Simulation summary

DFT-PBE gives CdSnO3 in R32 (+3% biaxial strain in the (11-20) plane, other dimensions held) (remark: doubtful: the gap is so narrow that the bands may be crossed or inverted) a computed smallest direct gap of 0.268 eV. Experiment gives unstrained CdSnO3 (Pnma) a band gap of 3.0 eV (powder). HSE06@PBE gives a sheet of Sb2S3 in Pnma (1 layer) a computed smallest direct gap of 1.907 eV. In the lab, bulk Sb2S3 (Pnma) shows a smallest direct gap of 1.72 eV (single crystal, optical absorption). DFT-PBEsol predicts that potassium tantalum oxide in Pm-3m (under biaxial strain of +1% in the (001) plane) has a computed smallest direct gap of 2.653 eV. In the lab, unstrained KTaO3 (Pm-3m) shows a smallest direct gap of 4.35 eV (single crystal, spectroscopic ellipsometry). DFT-PBEsol gives antifluorite disodium telluride (under biaxial strain of -1.6% in the (001) plane) a computed smallest direct gap of 2.053 eV. PBE+D3(BJ)+SOC predicts that cadmium(II) telluride ((001) in-plane biaxial strain of +2.4%, no out-of-plane cell relaxation) has a computed smallest direct gap of 0.276 eV. Experimentally, unstrained CdTe (zincblende, F-43m) has a band gap of 1.43 eV (298 K). GW (G₀W₀@PBE) gives calcium metatantalate in P-31m a computed smallest direct gap of 5.971 eV. PBE0@PBE gives cesium hexaiodohafnate in Fm-3m (under biaxial strain of +1% in the (110) plane) a computed smallest direct gap of 3.960 eV. PBE0@PBE gives Al2 B1 In1 N4 in P-42m a computed smallest direct gap of 3.939 eV. GW (G₀W₀@PBE) predicts that zinc blende aluminum monophosphide in F-43m (+0.8% axial strain in the [001] direction) has a computed smallest direct gap of 4.174 eV. Measurements on unstrained AlP (F-43m) find a smallest direct gap of 3.6 eV (298 K). GW (G₀W₀@PBE) gives Cd2 S3 Zn1 in P3m1 a computed smallest direct gap of 2.170 eV. HSE06@PBE predicts that KBiS2 in R-3m has a computed smallest direct gap of 2.459 eV. Experimentally, KBiS2 (alloy, Fm-3m) has a band gap of 1.23 eV (diffuse reflectance). DFT-HSE06 predicts that In1 N3 Sc2 in P-3m1 (at the lattice parameters of Sc2GaN3) has a computed smallest direct gap of 3.399 eV. PBEsol+D3(BJ) gives CdZnS2 in P3m1 a computed smallest direct gap of 1.302 eV. DFT-PBE predicts that Na1 Sb1 Te2 in R-3m (at the lattice parameters of AgSbTe2) has a computed smallest direct gap of 0.763 eV. As measured, unstrained Na1 Sb1 Te2 (alloy, Fm-3m) has a band gap of 0.47 eV. GW (G₀W₀@PBE) gives Cd1 F1 H1 in F-43m a computed smallest direct gap of 3.418 eV. GW (G₀W₀@PBE) predicts that magnesium monoxide ((111) in-plane biaxial strain of +2%, no out-of-plane cell relaxation) has a computed smallest direct gap of 6.595 eV. As measured, unstrained MgO (Fm-3m) has a band gap of 7.8 eV. DFT (LDA) predicts that ordered Sc0.5In0.5N in P-4m2 (under biaxial strain of -2% in the (001) plane) has a computed smallest direct gap of 2.027 eV. TPSS predicts that ordered In0.5Al0.5Sb in Pmc21 has a computed smallest direct gap of 0.696 eV. GW (G₀W₀@PBE) predicts that hexagonal InGaO3 in P63/mmc has a computed smallest direct gap of 3.122 eV. Experimentally, InGaO3 (β-Ga2O3 type, C2/m) has a band gap of 3.3 eV (approximate). GW (G₀W₀@PBEsol) gives wurtzite carborundum (under biaxial strain of -1.6% in the (11-20) plane) a computed smallest direct gap of 4.878 eV. In experiments on unstrained SiC (3C, F-43m), the smallest direct gap is 6.0 eV (298 K). HSE06@PBE gives the (010) surface of gamma-Y2Si2O7 in P21/c (5.4 Å film) a computed smallest direct gap of 5.498 eV. GLLB-SC predicts that cristobalite-like boron orthophosphate (under biaxial strain of +3% in the (100) plane) has a computed smallest direct gap of 11.60 eV. GLLB-SC predicts that rock salt calcium monosulfide in Fm-3m has a computed smallest direct gap of 5.334 eV. Measurements on it find a smallest direct gap of 5.3 eV. DFT (LDA) gives 3R-molybdenum(IV) sulfide in R3m a computed smallest direct gap of 1.766 eV.